## Ag3MoCl8 [C222]
HSE06 results
calculated band gap: 0.00 eV

## LaNiAl4Ge2 [R-3m]
HISS+SOC results
calculated band gap: 0.00 eV

## AgBeAsO4 [I-4]
HSE06 results
calculated band gap: 3.57 eV

## Mo2GaN [P-6m2]
r²SCAN results
calculated band gap: 0.00 eV

## Cu2Cd0.1Zn0.9GeTe4 [I-42m], substitutionally disordered alloy
HSE06 results
calculated band gap: 0.41 eV

## Ca2GeF8 [C2/m]
r²SCAN results
calculated band gap: 6.38 eV

## RbZnBe3F9 [P-6c2]
HSE06 results
calculated band gap: 8.81 eV

## NbAlF3 [Pm-3m]
PBEsol results
calculated band gap: 0.00 eV

## RbLiS [P4/nmm]
HSE06 results
calculated band gap: 3.95 eV

## Ba3CaLa2Te6 [C2/m]
HSE06 results
calculated band gap: 0.00 eV

## CaRh6In5 [Cmmm]
r²SCAN results
calculated band gap: 0.00 eV

## ScCo4Cu [F-43m]
HSE06 results
calculated band gap: 0.00 eV

## orthorhombic LaGaO3 [Pnma], on the r2SCAN structure
HSE06 results
calculated band gap: 5.42 eV
lab value: band gap 4.4 eV

## LaCuGaGe2 [I-4m2]
r²SCAN results
calculated band gap: 0.00 eV

## LiCa7Te8F48 [I4mm]
r²SCAN0 results
calculated band gap: 2.96 eV

## CsRbOsO2F4 [Cm]
B1WC results
calculated band gap: 2.93 eV